Experimental results

BaCuSeF (P4/nmm, 8 atoms per cell) | measured | volume of the unit cell 164 Å³
Sc2O3 (I213, 80 atoms per cell, diffraction) | measured | volume of the unit cell 938 Å³
GdRh (CsCl type, Pm-3m, 2 atoms per cell) | measured | volume of the unit cell 41 Å³
Ir3La7 (D10_2, P63mc, 20 atoms per cell) | measured | volume of the unit cell 587 Å³